tetragonal Fe3Au2 (P4/mmm), same cell size and shape as Fe3Ni2
functional: GGA-PBEsol
mean density of states in a window of roughly ±0.2 eV centred on E_F: 0.959 states/eV per atom
DOS spin polarization near E_F: -25.86 %
largest atomic spin magnetic moment: 2.384 Bohr magnetons

WCr2Al (Fm-3m)
functional: r2SCAN meta-GGA
m(W): -0.70 Bohr magnetons
m(Cr): 1.87 Bohr magnetons
m(Al): -0.03 Bohr magnetons

rhombohedral ordered YTe0.5S0.5 (R-3m)
functional: HSE06 hybrid DFT
longitudinal wave velocity of the polycrystalline aggregate: 4.799 km s⁻¹
aggregate shear-wave velocity V_S: 2.618 km s⁻¹
Debye temperature from elastic constants: 298.3 K

monoclinic Fe2PdPt6 (C2/m)
functional: GGA-PBEsol
mean density of states in a window of roughly ±0.2 eV centred on E_F: 1.007 states/eV per atom
DOS spin polarization near E_F: -10.91 %
largest atomic spin magnetic moment: 3.165 Bohr magnetons

a-Zn30.5W8.2In2.5O58.8
functional: r²SCAN+rVV10
remark: a learned potential made the glass
electronic dielectric constant: 3.92
relative permittivity ε_r (static): 13.5

rhombohedral Tl2Ca(CO3)2 (R-3m)
functional: r²SCAN+rVV10
formation energy relative to the convex hull: 0.0 meV/atom
cohesive energy per atom: 5.39 eV atom⁻¹
calculated density: 5.93 g/cm³
spin-orbit-corrected formation energy per atom: -1.774 eV atom⁻¹

triclinic C24H12Cl6 (P-1)
functional: HSE06+D3(BJ)
remark: doubtful
directionally averaged hole effective mass (harmonic mean): 3.774 m_e

tetragonal YIn (P4/mmm)
functional: r2SCAN meta-GGA
atomic volume: 26.4 Å3/atom
expt.: YIn (Pm-3m): volume = 27.65 Å³/atom (diffraction)

rhombohedral CoCu2Al4 (R-3m)
functional: EAM (force field)
remark: doubtful: it relaxed to a cell whose proportions differ from the given one's by over 8%
incompressibility: 96 GPa

VFeB4 (P6/mmm)
functional: r2SCAN meta-GGA
net magnetic moment μ: 0.00 μB per atom

triclinic Al2Ge2O7 (P-1)
functional: r2SCAN meta-GGA
calculated density: 5.18 g/cm³
formation energy ΔE_cp relative to the most competing phases: 33 meV/atom
cohesive energy per atom: 5.64 eV atom⁻¹

trigonal CaCO3·H2O (P3_1)
functional: r²SCAN+rVV10 shifted to the HSE06 gap
direct optical absorption onset E_onset at 1 μm⁻¹: 7.77 eV
calculated absorption onset energy minus bandgap: 0.35 eV
direct optical absorption onset E_onset at 10 μm⁻¹: 8.73 eV
absorption coefficient at 589 nm from direct transitions: 0.00 per μm
maximum theoretical PV efficiency for a 0.5-micrometer-thick absorber (direct absorption only): 0.0 %